First-principles data

r2SCAN+rVV10 run on triclinic InPSeS₃ (P1) finished: pressure coefficient dω/dp of the highest optical phonon = 5.0 cm-1/GPa, Grüneisen constant of the highest-frequency vibration = 0.23, minimum mode Grüneisen parameter for frequencies at or above 50 cm-1 = 0.17, bulk modulus B = 25 GPa
HSE run on Ca7Bi3O2 (I4/mmm) finished: calculated bandgap = 0.00 eV
r²SCAN run on hexagonal hafnium selenide (HfSe) (P6̄m2) finished: PDOS(EF) of hafnium 5d orbitals per eV per atom of Hf = 0.12, PDOS(EF) of selenium 4p orbitals per eV per atom of Se = 0.002
r2SCAN+U run on monoclinic Ca₂CoSbO₆ (P2₁/m) finished: b-axis hole effective mass = 0.87 m_0, hole mass 2° off [101] = 8.6 m_0, effective hole mass mh parallel to [101̄] = 24 m_0
a dielectric-dependent hybrid with spin–orbit coupling run on La₀.₅Bi₀.₅YO₃–BaZrO₃ heterointerface on a (001) BaZrO₃ substrate (remark: this method failed a lab check: barrier for electrons) finished: conduction band offset (second layer relative to the first layer) = 0.215 eV
r²SCAN run on GeSiO4 (I-4), at 600 K finished: lattice thermal conductivity along the a axis = 4.7 W m⁻¹ K⁻¹, κ_lat (b axis) = 4.7 W m⁻¹ K⁻¹, κL along c = 3.3 W m⁻¹ K⁻¹
r²SCAN run on tetragonal intermetallic Y₂Cu₃InGa₄ (P4̄m2) finished: intraband plasma frequency = 5.17 eV, root-mean-square Fermi velocity = 7.52 ×10⁵ m/s, ρλ = 14.5 ×10⁻¹⁶ Ω m², minimum plasma frequency = 4.27 eV, maximum plasma frequency = 5.57 eV, electrical resistivity times electron mean free path (ρ·λ) for transport along the best axis = 12.6 ×10⁻¹⁶ Ω m²
r²SCAN run on rhombohedral strontium lanthanum rhodium oxide (Sr₃LaRhO₆) (R3̄c) finished: B0 = 111 GPa
r2SCAN+U run on CrNbO4 (I41md), elements: metals finished: lowest energy change on exchanging the positions of two dissimilar atoms = 0.14 eV
r2SCAN+rVV10 run on triclinic C₁₄H₂₀CuN₁₀O₈ (P1̄) finished: number of electrons in occupied 2p states per N atom = 2.9, band center ε_2p − E_VBM of occupied N states = -5.55 eV, number of electrons in occupied 1s states per H atom = 0.6, band center ε_1s − E_VBM of occupied H states = -6.41 eV
HSE run on neodymium hafnate pyrochlore (remark: 4f levels left out) finished: calculated minimum vertical gap between the valence and conduction bands = 5.51 eV [observed: band gap = 5.0 eV (single crystal, ultraviolet absorption)]
rigid-ion Morse (force field) run on Ca2ZnGe2O7 (P-421m) finished: volume per atom = 14.3 A^3/atom [observed: volume = 13.66 Å³/atom (diffraction)]